| Formula | Symmetry | System | expt. | Theory | Average volume per atom [Å3/atom] |
|---|---|---|---|---|---|
| ZrIrBi | F-43m | - | - | DFT-r2SCAN | 22.3 |
| LaGeSb | Cmcm | - | - | rev-vdW-DF2 | 26.9 |
| TaNb₃PN₃ | Cm | - | - | DFT-r2SCAN | 12.1 |
| rock-salt TiN | Fm-3m | - | volume 9.51 Å³/atom (diffraction) | DFT-r2SCAN | 9.5 |
| CeUH₂Cl₄ | P-6m2 | - | - | r²SCAN+rVV10 | 21.7 |
| thulium(III) sulfide | R-3c | - | volume 24.11 Å³/atom (diffraction) | DFT-r2SCAN | 24.1 |
| BiSb3STe5 | Pm | -1.2% uniaxial strain along [001] | - | SevenNet-0+D3(BJ) (machine-learned potential) | 30.6 |
| NaCaP | F-43m | - | - | SCAN | 25.7 |
| Sr₂Au₇Ga₂ | C2/m | - | - | DFT-r2SCAN | 21.9 |
| bismuth oxytelluride | I4/mmm | - | - | SCAN+rVV10 | 20.1 |
| LaPd4Sn12 | Im-3 | - | - | DFT-r2SCAN | 24.8 |
| HfCuAu₄ | C2/m | - | - | DFT-r2SCAN | 17.1 |
| Ba₅In₂Ge | I4/mcm | - | - | DFT-r2SCAN | 42.5 |
| MgNiGeO₄ | Imma | - | - | r²SCAN+U+rVV10 | 9.9 |
| Rb₂Mn₂USe₆ | C2/m | - | - | r²SCAN+rVV10 | 28.9 |
| LaFeAlGe2 | P3m1 | - | - | DFT-r2SCAN | 21.7 |